| Element | First electron affinity (kJ/mol) |
|---|---|
| lithium (Li) | 60 |
| beryllium (Be) | unbound |